Formula, Space group, System, Method, Result, lab value
YPtIn4, Cmcm, -, r2SCAN, density of states at the Fermi level 0.23 per eV per atom, -
Sm2O3, C2/m, -, r2SCAN, atomic volume 15 Å³/atom, volume 14.97 Å³/atom (diffraction)
Ca3IrO6 (calcium iridium oxide), R-3, -, r2SCAN, pressure derivative of the band gap -2.6 meV/GPa; computed derivative of the band gap with respect to ln V 0.30 eV; computed change in the smallest direct energy gap per unit volumetric strain 0.33 eV; log-log slope of magnetic moment versus volume 0.09; K 115 GPa, -
NaLi2Tl3Br6 (sodium lithium thallium bromide), C2/m, -, r2SCAN+rVV10, avg. Bader vol. (Na) 9.5 Å³; avg. Bader vol. (Li) 4.2 Å³; avg. Bader vol. (Tl) 31.0 Å³; avg. Bader vol. (Br) 38.0 Å³, -
YbAs2O6, P-31m, -, r2SCAN, number of electrons in occupied 4p states per As atom 1.2; occupied As 4p band center relative to the Fermi level -9.51 eV; number of electrons in occupied 2p states per O atom 4.6; occupied O 2p band center relative to the Fermi level -6.70 eV, -
LaSc2Ag2In2, R-3m, -, r2SCAN, shear modulus G 32.9 GPa; modulus of elasticity in tension 84.0 GPa; lateral contraction ratio ν 0.27; density 6.59 g cm⁻³; K 60.5 GPa; universal anisotropy index (5G_V/GR + KV/KR − 6) 1.9, -
Cr2GeS4, Fd-3m, -, r2SCAN, saturation magnetic polarisation Js 0.51 T; spin polarization at EF 100 %, -
La4GeAs2S, P2/m, -, r2SCAN+rVV10, formation enthalpy -1.8 eV per atom, -
intermetallic Zr3PdPt2Zn3, P-62m, -, r2SCAN, ħω_p 3.76 eV; root-mean-square Fermi velocity 4.05 ×10⁵ m/s; ρλ 15.0 ×10⁻¹⁶ Ω m²; minimum plasma frequency 3.02 eV; maximum plasma energy ħω_p 4.92 eV; figure of merit ρλ along the optimal transport axis 9.81 ×10⁻¹⁶ Ω m², -
Pd2RhO6 (palladium rhodium oxide), P4_2/mnm, -, HSE06, largest sphere-integrated Rh moment magnitude 0.51 Bohr magnetons; largest sphere-integrated O moment magnitude 0.12 Bohr magnetons, -
B2 TiRh, Pm-3m, "(100) surface, ending in Ti over Rh", r2SCAN, vacuum work function 4.1 eV, -
intermetallic NbWAl6, P4/mmm, -, r2SCAN, ħω_p 3.15 eV; root-mean-square Fermi velocity 3.81 ×10⁵ m/s; ρλ 20.4 ×10⁻¹⁶ Ω m²; minimum plasma frequency 2.94 eV; maximum plasma energy ħω_p 3.25 eV; figure of merit ρλ along the optimal transport axis 18.5 ×10⁻¹⁶ Ω m², -